First-principles data

With r²SCAN, we obtain for the Ca$_3$TaO$_6$ (11$\bar{2}$0) surface in R$\bar{3}$ (terminated by O over 2 Ca) a work function Φ of 4.6 eV.
With GGA-PBEsol, we obtain for In2AlNSb2 in P3m1 (at 6 GPa) a c-axis resistivity–mean free path product of 81.60 10⁻¹⁶ Ω m².
Calculations on calciotantite (CaTa$_4$O$_{11}$) with revPBE+D3 yield a mean atomic volume of 13 Å3/atom. In the lab, CaTa4O11 (P6322) shows a volume of 12.84 Å³/atom (diffraction).
With SevenNet-0 (machine-learned potential), we obtain for ordered Ba$_{0.5}$Sr$_{1.5}$MgSi$_2$O$_7$ in Cm an arithmetic mean of the Voigt and Reuss shear moduli of 40.43 GPa, a Hill Young's modulus E$_H$ of 104.2 GPa, a highest Gamma-point phonon wavenumber of the calculated cell of 959.4 cm⁻¹, a mixing energy relative to Ba$_2$MgSi$_2$O$_7$ and Sr$_2$MgSi$_2$O$_7$ in the P$\bar{4}$21m structure of 1.328 meV per atom, an isotropic Poisson ratio (VRH) of 0.289 and a longitudinal wave speed c$_L$ in a polycrystal of 6.055 km s⁻¹.